Computed values

We ran DFT (r2SCAN) on ThCr2Si2-type BaPd₂As₂ (space group I4/mmm) and found that its highest vibration at Γ, without the longitudinal shift is 170 cm⁻¹ and its lowest optical vibration is -33 cm⁻¹.
When dolomite CaMg(CO₃)₂ (space group R-3) is calculated with DFT (r2SCAN), the highest vibration at Γ, without the longitudinal shift is 1453 cm⁻¹, the strongest Raman line between 120 and 400 cm⁻¹ is 307 cm⁻¹, the scattering efficiency of the strongest Raman line between 120 and 400 cm⁻¹ is 24.7 10⁻⁹ per cm and steradian, the scattering efficiency of all the Raman lines between 120 and 400 cm⁻¹, longitudinal ones aside is 39.9 10⁻⁹ per cm and steradian and the share of the strongest Raman line between 120 and 400 cm⁻¹ in the spectrum's area is 28 %. Experiment gives it a highest zone-centre phonon of 1441 cm⁻¹ (295 K, Raman).
We ran DFT-PBE on Mo₃W (space group Fm-3m) (remark: doubtful: it includes the strain energy of another functional's geometry) and found that its energy of mixing from Mo and W in the Im-3m structure is -5.017 meV/atom.
When Ga3P2Sb (space group I-4m2) (on the lattice of Ga3P2As) is calculated with DFT-PBEsol, the mean distance to the nearest neighbour is 2.357 Å and the mean distance from the Sb site to its 4 nearest neighbours is 2.517 Å.
When HgFe2VO6 (space group P-1) is calculated with r²SCAN+U, the volume is 16.3 Å³ per atom.
We ran r²SCAN+rVV10 on BaNb2O6 (space group C2/m) and found that its formation energy is -3.06 eV per atom.
We ran r²SCAN+U+rVV10 on 2H-BaMnO₃ (space group P6₃/mmc) and found that its largest atomic moment is 2.52 μB, its magnetisation is 0.00 T and its lead of parallel spins over the best other order is -113 meV per magnetic atom. As measured, it has an ordered moment of 1.31 μB (for Mn, 1.7 K, neutron powder diffraction).
When 3R delafossite YCuO₂ is calculated with DFT-PBEsol, the density is 5.09 g/cm³.